{"formula": "CuNb₁₃O₃₃", "sg": "No. 12", "case": "point defect Oᵢ, in the growth that favours it most", "xc": "r²SCAN with HSE06 band edges", "remark": "further charges may be stable; By its imaginary polar vibration the perfect crystal would distort at 0 K, and these numbers are for the undistorted form", "energy of formation for net charge -2 with the electron chemical potential at the VBM [eV]": 3.75}
{"formula": "Gd3MgO", "sg": "Pm-3m", "xc": "r²SCAN", "remark": "without scattering by electrons or spins; metallic, and in good metals electrons carry most of the heat; the lattice part leaves out scattering by electrons, so may be too high", "κph,a (300 K, r2SCAN BTE) [W m⁻¹ K⁻¹]": 7.35, "κph(300 K) parallel to b from the Peierls–Boltzmann equation at the r²SCAN level [W m⁻¹ K⁻¹]": 7.35, "κL,c(300 K) from DFT (r2SCAN) + phonon BTE [W m⁻¹ K⁻¹]": 7.35, "isotopically pure average lattice thermal conductivity at 300 K (r2SCAN, BTE) [W m⁻¹ K⁻¹]": 7.47, "lattice thermal conductivity along the most conductive direction at 300 K (BTE, r2SCAN) [W m⁻¹ K⁻¹]": 7.35}
{"formula": "Ti₃B₄(001) (Immm)/Cu(110) (Fm3̄m) interface, fit 3", "xc": "r²SCAN+rVV10", "work of interfacial separation [J/m²]": 3.36, "shortest film–substrate distance [Å]": 2.08, "ΔΦ (film relative to the substrate) [eV]": -0.804}
{"formula": "Ba₃MgGe₂", "sg": "No. 72", "xc": "r²SCAN", "remark": "without LO-TO splitting", "maximum zone-center phonon frequency (no LO-TO splitting) [1/cm]": 214}
{"formula": "Hf₂Se₃S₃", "sg": "No. 6", "xc": "r²SCAN+SOC", "remark": "The undoped crystal's own electrons and holes change the coefficient by 10 μV/K or more up to 10¹⁸ per cm³ at 600 K and up to 10¹⁹ at 900 K, and the second set's often at heavier doping and lower temperature too. Those values hang on the gap, and on giving electrons and holes the same relaxation time. r2SCAN usually makes a gap too narrow. HSE06 gives these bands a gap of 1.21 eV", "relaxation-time-normalized electrical conductivity of the undoped crystal at 600 K [×10¹⁸ per Ω m s]": 0.0079, "relaxation-time-normalized electrical conductivity of the undoped crystal at 900 K [×10¹⁸ per Ω m s]": 0.16}
{"formula": "Ta(110)/rock salt-type NaCl(001)", "xc": "r²SCAN+rVV10", "metal–substrate distance [Å]": 2.96}
{"formula": "C₁₄H₂₆N₂O₈", "sg": "No. 5", "xc": "r²SCAN+rVV10", "formation energy from the elements [eV per atom]": -0.49}
{"formula": "Ti₂VGa", "sg": "No. 123", "xc": "r²SCAN", "d ln M/d ln V": 1.94, "bulk modulus −V(∂P/∂V) [GPa]": 129}
{"formula": "NaBaIr", "sg": "No. 166", "xc": "r²SCAN", "mean atomic volume [Å³ per atom]": 39.8}
{"formula": "Ba₆PN₂F₃", "sg": "No. 12", "xc": "r²SCAN+rVV10", "remark": "has imaginary modes; without LO-TO splitting", "maximum zone-center phonon frequency (no LO-TO splitting) [1/cm]": 339}
{"formula": "Ca(NH₃)(H₅BN)₂", "sg": "No. 14", "observed": "volume 8.99 Å³/atom (298 K, diffraction)", "xc": "r²SCAN+rVV10", "mean atomic volume [Å³ per atom]": 8.2}
{"formula": "La2Pd4GeP3", "sg": "P4mm", "xc": "r²SCAN", "rigidity modulus [GPa]": 55.2, "modulus of elasticity [GPa]": 145, "negative ratio of transverse to axial strain": 0.31, "ρ_calc [g/cc]": 7.98, "bulk modulus −V(∂P/∂V) [GPa]": 126, "AU": 0.26}
{"formula": "SnGeO₃", "sg": "No. 14", "case": "holes", "xc": "r²SCAN+SOC", "thermopower at 300 K for a doping level of 1e+18 cm⁻³ [uV/K]": 573, "thermopower at 300 K for a doping level of 1e+19 cm⁻³ [uV/K]": 376, "thermopower at 300 K for a doping level of 1e+20 cm⁻³ [uV/K]": 191, "thermopower at 300 K for a doping level of 1e+21 cm⁻³ [uV/K]": 52}
{"formula": "NbCoGe", "sg": "No. 62", "xc": "r²SCAN", "formation energy from the elements [eV per atom]": -0.44}
{"formula": "Ti₃Ta₄Nb₄", "sg": "No. 12", "xc": "r²SCAN", "unscreened Drude plasma energy [eV]": 4.69, "minimum unscreened plasma energy over polarizations [eV]": 4.12, "first (lowest) plasmon energy [eV]": 10.08, "Q_LSP (−ε′/ε″) at 633 nm": 0.45, "solar energy absorption of an opaque layer [%]": 33, "T_vis of a 10 nm film [%]": 32}
{"formula": "K₃Cd₂Cl₂F₅", "sg": "No. 139", "xc": "r²SCAN shifted to the HSE06 gap", "long-wavelength index of refraction": 1.55, "ε∞": 2.40, "589 nm refractive index": 1.56, "optical birefringence (λ → ∞)": 0.037, "birefringence (λ = 589 nm)": 0.041, "Abbe value": 55}